With GFN1-xTB (tight binding), we obtain for molybdenum(IV) selenide (P-6m2) (at 1 GPa) (remark: doubtful: it relaxed to a cell whose proportions differ from the given one's by over 8%) a mean electron effective mass of 0.95 m_e. When MoSe2 (1H monolayer, P63/mmc) is measured, the electron mass is 0.8 m_e (monolayer, temperature dependence of Shubnikov-de Haas oscillation amplitude).
With r2SCAN, we obtain for TlHfSe2Cl (P2_1/m) (remark: doubtful) a mean electron effective mass of 0.75 m_e.
With HSE06, we obtain for Ta3NbSn2Se12 (P1) a mean electron effective mass of 1.05 m_e.
Calculations on CsTbSiS4 (P2_12_12_1) with r2SCAN+rVV10 yield a mean electron effective mass of 1.60 m_e.
With r2SCAN+rVV10, we obtain for C6H12Cl4N2O2Sn (P-1) a mean electron effective mass of 3.80 m_e.
Calculations on CsAg3ZrSe4 (P-43m) with r2SCAN+rVV10 yield a mean electron effective mass of 0.31 m_e.
With r2SCAN+rVV10, we obtain for BaAu2Te2 (Pnma) a mean electron effective mass of 0.17 m_e.
Calculations on NaV6O11 (Cmc21) with r2SCAN+U yield a mean electron effective mass of 9.80 m_e.
With r2SCAN+rVV10, we obtain for InSe3 (P1) a mean electron effective mass of 0.54 m_e.
Calculations on Ca4N2Te (Cmcm) with r2SCAN yield a mean electron effective mass of 0.65 m_e.
Calculations on C4H6O2 (Fdd2) (at 8 GPa) with rVV10 yield a mean electron effective mass of 1.40 m_e.
With r2SCAN, we obtain for EuAlH5 (P2_12_12_1) a mean electron effective mass of 0.65 m_e.